V<sub>2</sub>In (Cmcm); LDA; volume 14.9 Å³ per atom
Hf<sub>3</sub>Se<sub>2</sub>Te<sub>4</sub> (P-3m1); LDA; volume 26.1 Å³ per atom
TaSi (P-6m2); r2SCAN; volume 15.9 Å³ per atom
Nb<sub>5</sub>AlSn<sub>2</sub> (I4/mcm); PET-OMat-S (machine-learned potential); volume 18.8 Å³ per atom
Ag2Se (P212121); PBEsol; volume 19.1 Å³ per atom; vs measured: volume 19.80 Å³/atom (diffraction)
ZrFeGe3 (Pbcm); r2SCAN; volume 16.7 Å³ per atom
C<sub>6</sub>H<sub>6</sub>CuN<sub>2</sub>O<sub>4</sub> (C2/c); r2SCAN+rVV10; volume 9.5 Å³ per atom; vs measured: volume 10.12 Å³/atom (295 K, diffraction)
MgSc<sub>5</sub>Se<sub>8</sub> (F-43m); r2SCAN+rVV10; volume 24.8 Å³ per atom
Sr<sub>2</sub>Y<sub>2</sub>Au<sub>2</sub>SeS<sub>5</sub> (Pm); r2SCAN; volume 24.2 Å³ per atom
CaLa<sub>3</sub>Ag<sub>4</sub> (P4/mmm); r2SCAN; volume 27.1 Å³ per atom
Zn<sub>2</sub>Mg<sub>2</sub>SSe<sub>3</sub> (P3m1); r2SCAN; volume 23.6 Å³ per atom
RbKMgSnTe<sub>4</sub> (P422); HSE06; volume 36.2 Å³ per atom
ZnSe (zinc selenide) (R3m); PBEsol; volume 22.4 Å³ per atom; vs measured: ZnSe (F-43m): volume 22.55 Å³/atom (diffraction)
SrRh3C (Pm-3m); r2SCAN; volume 14.9 Å³ per atom
Cu<sub>6</sub>Zn<sub>5</sub>Ga (Cmmm); r2SCAN; volume 12.5 Å³ per atom
Cs<sub>4</sub>SrMg<sub>3</sub>F<sub>12</sub> (R-3m); r2SCAN; volume 17.6 Å³ per atom